Y3FeO6 [#36], calculated at 300 K by r2SCAN+U -> 50% thermal conductivity accumulation frequency 67 1/cm, 90% thermal conductivity accumulation frequency 169 1/cm
hexagonal FeGe [P6/mmm], +3% biaxial strain in the (10-10) plane by HISS -> magnetization M 1.36 μ_B/atom; vs lab value: FeGe (P213): net moment 0.5 μB/atom (on a bulk sample)
Ti2P2TeSe [#44] by PET-OMat-S (machine-learned potential) -> lowest ω_opt(Γ) (< 0 if imaginary) 113.9 1/cm
PdGeRuO6 [P42nm] by r2SCAN shifted to the HSE06 gap -> calculated E_onset − Eg 0.13 eV, absorption threshold for vertical transitions at α = 10 μm⁻¹ 2.10 eV, α at 589 nm (direct transitions only) 10 per μm, ideal solar cell efficiency for a 0.5 μm thick absorber with direct absorption only 23.3 %